Calculations on ZrAuF6 (#2) with HSE06+D3(BJ) yield a lowest optical phonon at the zone centre (negative if imaginary) of 40.82 cm⁻¹.

With r2SCAN+rVV10 with HSE06 band edges, we obtain for cubic NdTe(100)/orthorhombic AlTaO4(001) (remark: this method failed a lab check: a barrier's change between two metals on one substrate; 4f levels left out) an electron barrier of 0.23 eV and a hole barrier of 4.75 eV.

Calculations on Ca2RhZn3Ge4 (#115) with r2SCAN meta-GGA yield an electrons per atom (filled shells, Rh 4d) of 8.5, a band centre from the Fermi level (filled shells, Rh 4d) of -2.40 eV, an electrons per atom (filled shells, Zn 3d) of 9.9, a band centre from the Fermi level (filled shells, Zn 3d) of -7.87 eV, an electrons per atom (filled shells, Ge 4s) of 1.7 and a band centre from the Fermi level (filled shells, Ge 4s) of -8.80 eV.

With DFT-LDA, we obtain for fct CoPt a net magnetic moment of 1.04 μB per atom. Measurements on it find a net moment of 1.2 μB/atom.

Calculations on 33R-SiC(11-20) surface (#160) (terminated by SiC over SiC, from the bulk band edges) with HSE06 hybrid DFT yield a surface electron affinity of 3.59 eV. Experiment gives SiC (4H, P63mc) a surface electron affinity of 3.2 eV.

Calculations on amorphous 80.6SiO2·7.5Na2O·11.8TiO2 with r2SCAN+rVV10 (remark: a learned potential made the glass) yield a density of 2.403 g/cm³, a Young's modulus of 60.311 GPa, a mean coordination of the cations of 4.255, a mean bond length of 1.796 Å and a formation energy of -2.949 eV/atom.

Calculations on a 4H-SiC channel with an amorphous Al0.7Pr0.3O1.5 dielectric with r2SCAN with hybrid band edges (remark: a learned potential made the glass; 4f levels left out) yield a hole barrier of 2.341 eV.

With r2SCAN with HSE06 band edges, we obtain for Zr on the Hf site in rutile HfO2 (#136) (remark: further charges may be stable) a transition level above valence band (-2/-4) of 5.41 eV.